First-principles data

Fm-3m Au(100) on P4/nmm LaOBr(001) by r²SCAN+rVV10 → shortest interatomic distance across the interface 2.98 Å, interface dipole 0.862 eV
GeAs (germanium arsenide) (space group I4mm) by PBEsol → ΔE_f 0.01 eV/atom
CaWO4 (calcium tungsten oxide) (space group I41/amd) by r2SCAN (remark: without LO-TO splitting) → highest-frequency Γ mode without LO–TO splitting 979 cm⁻¹ [experimental value: CaWO4 (I41/a): highest zone-centre phonon 911 cm⁻¹ (room-temperature Raman scattering)]
Ca1 Sn2 (space group R-3m) by r2SCAN → bulk modulus B_0 41 GPa